First-principles data

We ran r2SCAN+U on FeCrTeO₆ [No. 102] and found that its minimum tellurium–oxygen bond distance d_min is 1.92 angstrom, its minimum chromium–oxygen bond distance d_min is 1.98 angstrom and its minimum iron–oxygen bond distance d_min is 1.99 angstrom.
When elpasolite Cs₂KInF₆ is calculated with r²SCAN, the mass density is 4.461 g/cc, the ⟨dNN⟩ is 2.372 angstrom, the cell length a is 9.263 angstrom and the ⟨dNN⟩ (In site, 6-fold coordination) is 2.086 angstrom.
We ran r²SCAN on Li₃Tl₃PdO₈ [No. 166] and found that its calculated minimum vertical gap between the valence and conduction bands is 1.40 eV and its calculated band gap in the presence of spin-orbit coupling is 1.36 eV.
We ran HSE12s on a NiAu₂Sn₄(110) slab [No. 12] (7.7 Å thick film) (remark: doubtful: it includes the strain energy of another functional's geometry) and found that its E_surf is 0.74 J m⁻².
When ordered Hf₀.₇₅Zr₀.₂₅S₂ [No. 164] is calculated with r²SCAN (remark: doubtful: it includes the strain energy of another functional's geometry), the formation energy per atom is -1.84 eV per atom.
When Tl10Hg3Cl16 [I4/m] is calculated with r2SCAN+rVV10, the single-crystal elastic constant C16 is 0.2 GPa.
Measurements on Ni3Sn4 (C2/m) find a shear modulus of 50 GPa (293 K, from Young's modulus and Poisson's ratio measured in compression), a Young's modulus of 148 GPa (nanoindentation) and a Poisson's ratio of 0.33 (298 K). We ran PBE+D3 on Ni₃Sn₄ [No. 12] and found that its aggregate shear modulus is 53.5 GPa, its orientation-averaged Young's modulus is 138 GPa, its Poisson coefficient ν in the isotropic approximation is 0.289, its elastic constant C11 is 195 GPa, its elastic constant C12 is 72.0 GPa and its elastic constant C13 is 67.0 GPa.
We ran derived from r2SCAN and from AFQMC on cohesion (with the RPA's size correction) on Be₂Si₂AsP₃ [No. 5] and found that its cohesive energy density (CED) by auxiliary-field QMC is 0.2432 eV/Å³.
We ran HSE on AuAsS [No. 29] and found that its calculated minimum vertical gap between the valence and conduction bands is 1.18 eV, its calculated band gap in the presence of spin-orbit coupling is 0.86 eV and its calculated lowest direct bandgap including spin-orbit interaction is 1.09 eV.
When Mg₆Al₇ [No. 166] is calculated with r²SCAN, the unscreened plasma frequency is 6.5 eV, the ⟨v_F²⟩^(1/2) is 0.94 ×10⁶ m/s, the D(EF) including both spins is 0.36 per eV per atom, the λep is 0.39, the transport EPC parameter is 0.37 and the energy below which phonons contribute 50% of the transport coupling constant λtr is 23 meV.
We ran r²SCAN on AgRuO₃ [No. 148] and found that its average frequency weighted by the Ag partial VDOS is 88 cm^-1, its average frequency weighted by the Ru partial VDOS is 242 cm^-1 and its average frequency weighted by the O partial VDOS is 415 cm^-1.
We ran r²SCAN on CaPtAl₄ [No. 63] and found that its shear modulus μ is 52.3 GPa, its E is 130 GPa, its lateral contraction ratio ν is 0.24, its mass density is 5.08 g/cc, its bulk modulus is 84.0 GPa and its A^U is 0.46.
When Cu₃Ni [No. 225] is calculated with r²SCAN, the DOS within ~0.2 eV of EF is 0.389 states/eV per atom and the ⟨vF⟩ is 6.144 10⁵ m/s.
When Ca₂Mg₂Au₄AlGa [No. 21] is calculated with PET-OMat-S (machine-learned potential), the lowest zone-center optical phonon frequency (negative if imaginary) is 39.26 cm^-1.
We ran mBEEF on YScB₄ [No. 71] and found that its DOS within ~0.2 eV of EF is 0.292 states/eV per atom.
We ran HSE03 on MgZrPd₂ [No. 194] (remark: without LO-TO splitting) and found that its maximum zone-center phonon frequency (no LO-TO splitting) is 313 cm^-1.
When NaLi₂BeF₆ [No. 15] is calculated with r²SCAN, the hole effective mass mh* at 4° from the (100) normal is 14 m_e, the hole effective mass along the b axis is 25 m_e and the hole effective mass mh* at 4° from [001] is 44 m_e.
When Li₄FeSnO₆ [No. 5] is calculated with r2SCAN+U, the minimum iron–oxygen bond distance d_min is 1.86 angstrom, the minimum lithium–oxygen bond distance d_min is 2.03 angstrom and the minimum tin–oxygen bond distance d_min is 2.04 angstrom.
We ran r²SCAN on ScAgZnSn [No. 47] and found that its number of electrons in occupied 5s states per Sn atom is 1.6, its occupied Sn 5s band center relative to the Fermi level is -7.58 eV, its number of electrons in occupied 5p states per Sn atom is 3.4 and its occupied Sn 5p band center relative to the Fermi level is -2.93 eV.
We ran DD-RSH-CAM on a vacant oxygen site in InGeO₃ [No. 162] and found that its (+/2+) CTL above the VBM is 2.18 eV, its (+/2+) CTL below the CBM is 1.90 eV, its (0/+) CTL above the VBM is 2.26 eV and its (0/+) CTL below the CBM is 1.82 eV.
When a boron interstitial defect in Ba₂Ru₇O₁₈ [No. 2] is calculated with r²SCAN, the partial atomic volume of a single added B atom is 7.3 Å^3 and the change in total cell magnetisation on addition of one boron atom is 0.76 μB.
We ran r²SCAN on La2PdGa3Ge4 [P-4m2] and found that its partial DOS of La 5d states at EF per eV and La atom is 0.29, its partial DOS of La 4f states at EF per eV and La atom is 0.12, its partial DOS of Pd 4d states at EF per eV and Pd atom is 0.15, its partial DOS of Ga 4s states at EF per eV and Ga atom is 0.065, its partial DOS of Ga 4p states at EF per eV and Ga atom is 0.14 and its partial DOS of Ge 4s states at EF per eV and Ge atom is 0.045.
When HfRh [No. 62] is calculated with r²SCAN, the CIELAB lightness L* is 75, the a* (CIELAB colour) is 2, the CIE 1976 b* coordinate is -1 and the CIELAB chroma C* is 2.
We ran r2SCAN+rVV10 on Cs3Ag3Ta2S8 [C2] and found that its Ta-site Vzz is 3.12 ×10²¹ V/m², its Ta-site field-gradient asymmetry parameter is 0.24, its abs(CQ) for Ta is 239 MHz and its highest Ta NQR frequency is 50.9 MHz.
When arsenic substituting for silicon in sodium monosilicide (NaSi) [No. 15] (8f (0.06, 0.2, 0.69), growth conditions giving the lowest defect formation energy) is calculated with r2SCAN with HSE06 band edges, the formation energy with the Fermi level at midgap is 1.19 eV.
We ran r²SCAN on Ca₂Mg₁₇ [No. 166] and found that its energy width ΔE of the hyperbolic window is 0.00 eV and its average interband ε₂ between 800 and 2500 nm is 57.
When CuAl4GaO8 [R3m] is calculated with r²SCAN, the average electron effective mass is 0.36 m_e.
When GaMo₄S₈ [No. 216] is calculated with vdW-DF3-opt2, the formation energy per atom is -0.87 eV per atom.
We ran LDA on Ca₂AlTaO₆ [No. 225] and found that its calculated minimum direct band gap is 3.492 eV.
We ran r²SCAN on Ta₃Ru₅ [No. 55] and found that its average interband ε₂ between 800 and 2500 nm is 37.
We ran HSE on Y₅AuCu₄ [No. 123] and found that its DOS within ~0.2 eV of EF is 0.486 states/eV per atom.
We ran r²SCAN on KYSiS₄ [No. 4] and found that its Froehlich coupling parameter of the electron polaron is 3.45, its polaron binding energy for electrons is 107 meV, its effective mass of the electron polaron is 3.2 m_e and its average LO phonon energy is 30 meV.